Simulation summary

Compound	Symmetry	Case	Functional	DMFT gap in the paramagnetic phase [eV]	DMFT mass enhancement	DMFT Sommerfeld coefficient per mole of formula units [mJ/(mol K²)]	Largest persistent on-site moment along one axis in the paramagnetic DMFT solution [μ_B]	max. local √⟨m_z²⟩ (DMFT) [μ_B]	lab value
KNi2S2	I4/mmm	double counting: fixed, kelvin: 600	PBEsol+DMFT at 600 K with a fixed double counting, paramagnetic	0.0	1.8	25.2	0.3	1.08	KNi2S2 (I4/mmm): band gap 0 eV (a metal, no gap), Sommerfeld coefficient 68 mJ/(mol K²) (from 1.8 to 20 K, from the heat capacity, on a polycrystal)
ThCr2Si2-type KNi2Se2	-	double counting: fixed, kelvin: 600	PBEsol+DMFT at 600 K with a fixed double counting, paramagnetic	0.0	1.9	27.2	0.3	1.07	KNi2Se2 (I4/mmm): band gap 0 eV (a metal, no gap), Sommerfeld coefficient 44 mJ/(mol K²) (with a mass enhanced only at low temperatures, from 2 to 10 K, by heat capacity, on a powder)